DFT results

With HSE, we obtain for LiAlS2 (lithium aluminum disulfide) [#122] a calculated direct band gap of 4.60 eV and a calculated density of 2.05 g/cm3.
Calculations on InPS4 [#82] with HSE yield a calculated direct band gap of 3.60 eV. In experiments on it, the band gap is 3.44 eV.
Calculations on Y2O2BrCl [#99] with HSE yield a calculated direct band gap of 6.03 eV.
With r2SCAN+rVV10, we obtain for Ca(OH)2·H2O [#11] a calculated direct band gap of 5.15 eV.
Calculations on LaF3 [P63/mmc] with HSE yield a calculated direct band gap of 9.47 eV. When LaF3 (P-3c1) is measured, the optical gap is 10.1 eV (295 K, synchrotron VUV absorption edge).
With HSEsol, we obtain for KLaSiS4 [#4] a calculated direct band gap of 3.67 eV, a calculated density of 3.11 g/cm3 and a signed distance to the hull of all other phases (positive above) of -44 meV atom⁻¹. In the lab, KLaSiS4 (monoclinic) shows a density of 3.127 g/cm³ (single crystal, from X-ray cell).
Calculations on CaMg4SiSb2 [#166] with r²SCAN yield a calculated direct band gap of 1.69 eV.
With r2SCAN0, we obtain for LuGaF6 [#225] a calculated direct band gap of 10.28 eV, a calculated density of 4.67 g/cm3 and a signed distance to the hull of all other phases (positive above) of 28 meV atom⁻¹.